First-principles data

tetragonal PaPt4Zr (space group I4mm) by DFT-r2SCAN => volume 19 Å³ per atom
cubic AlSb (space group F-43m) by revPBE+D3(BJ) => volume 28 Å³ per atom; vs experiment: volume = 28.86 Å³/atom (diffraction)
orthorhombic NaO2Sm (space group Cccm) by DFT-HSE06 => volume 15 Å³ per atom
triclinic F6RbSb (space group P1) by DFT-PBE => volume 36 Å³ per atom
orthorhombic AsORh (space group Pca21) by r2SCAN+rVV10 => volume 13 Å³ per atom
B2AsSb (space group R3m) by DFT (LDA) => volume 15 Å³ per atom
tetragonal CGe3 (space group P-4m2) by PET-OMAD-S (machine-learned potential) => volume 17 Å³ per atom
CaCd2P2 (space group P-3m1) by DFT (LDA) => volume 21 Å³ per atom; vs experiment: volume = 22.28 Å³/atom (diffraction)
B2 AuZn, under 15 GPa by DFT-PBEsol => volume 14 Å³ per atom; vs experiment: AuZn (Pm-3m) at ambient pressure: volume = 15.58 Å³/atom (diffraction)
orthorhombic InLiSe2 by DFT-r2SCAN => volume 26 Å³ per atom
Ba2CaSb2 (space group P-3m1) by r2SCAN+rVV10 => volume 41 Å³ per atom
tetragonal GeS4Zn2 (space group I-4) by DFT-PBE => volume 21 Å³ per atom
monoclinic Cu2Ga2STe3 (space group Pc) by r2SCAN+rVV10 => volume 25 Å³ per atom
monoclinic AgBr3Li2 (space group C2/m) by DFT-PBE => volume 23 Å³ per atom
rhombohedral CHfZr (space group R3m) by DFT-PBE => volume 17 Å³ per atom
tetragonal BaClI (space group P4/nmm) by DFT-PBEsol => volume 34 Å³ per atom